Calculated properties

With DFT (r2SCAN), we obtain for the Hf<sub>3</sub>O<sub>12</sub>Y<sub>4</sub> (01-1) surface (space group P-1) (2 O termination above O) an occupied surface-state level above the bulk VBM of 0.60 eV, a depth of empty surface states below the conduction band minimum of 0.17 eV and an isotropic surface stress f (tensile positive) of 2.5 N/m.

Calculations on Al<sub>8</sub>Fe<sub>4</sub>Lu (space group I4/mmm) with PBEsol+DMFT at 600 K with a fixed double counting, paramagnetic yield a PM-state E<sub>gap</sub> (DMFT) of 0.0 eV, a DFT+DMFT mass enhancement factor of 2.60, a γ<sub>DMFT</sub> per f.u. of 135.4 mJ/(mol K²), a largest DMFT instantaneous local moment m<sub>inst</sub> along the spin quantisation axis of 1.92 μ_B and a long-lived local magnetic moment (DMFT) of 0.99 μ_B.

Calculations on Cu<sub>2</sub>Fe<sub>2</sub>Ge<sub>4</sub>O<sub>13</sub> (space group P2<sub>1</sub>/m) with hybrid DFT (HSE06) yield a calculated smallest direct gap of 3.74 eV.

Calculations on Ga<sub>4</sub>InSb<sub>5</sub> (space group Imm2) with DFT (r2SCAN) yield a heat of formation of -0.23 eV/atom.

With r²SCAN+rVV10, we obtain for O<sub>2</sub>Te (space group P-1) a B/G ratio of 1.99, a compressional wave velocity of 3.23 km s⁻¹, a shear sound velocity of 1.77 km s⁻¹, an average elastic wave velocity v<sub>m</sub> of 1.97 km s⁻¹, a θ<sub>Debye</sub> of 238 K and a glass limit of κ<sub>lat</sub> of 0.62 W/m·K. In the lab, O2Te (P41212) shows a transverse speed of sound of 0.62 km/s (slow shear wave). In the lab, O2Te (P43212) shows a mean speed of sound of 1.907 km/s (single crystal, 303 K) and a Debye temperature of 235 K (single crystal, from elastic constants, resonant ultrasound elastic constants to 10 K). In the lab, O2Te (tetragonal, P41212) shows a longitudinal speed of sound of 3.512 km/s (298 K, Hill average from single-crystal constants, ultrasonic pulse).

With r²SCAN with spin–orbit coupling, we obtain for electrons in Pb2ZrTiO6 (space group P4mm) a max. power factor/τ (T = 300 K) of 13 ×10¹⁰ W/(m K² s), a max. power factor/τ (T = 600 K) of 29 ×10¹⁰ W/(m K² s) and a max. power factor/τ (T = 900 K) of 44 ×10¹⁰ W/(m K² s).

Calculations on Ni<sub>2</sub>Pt<sub>4</sub>ScTa (space group Pmm2) with DFT (r2SCAN) yield a stiffness coefficient c<sub>11</sub> of 345 GPa, a stiffness coefficient c<sub>12</sub> of 136 GPa, a stiffness coefficient c<sub>13</sub> of 171 GPa, a stiffness coefficient c<sub>22</sub> of 393 GPa, a stiffness coefficient c<sub>23</sub> of 146 GPa and a stiffness coefficient c<sub>33</sub> of 323 GPa.

With DFT (LDA), we obtain for Li<sub>2</sub>MgPbSe<sub>4</sub> (space group I-4) a heat of formation of -0.81 eV/atom.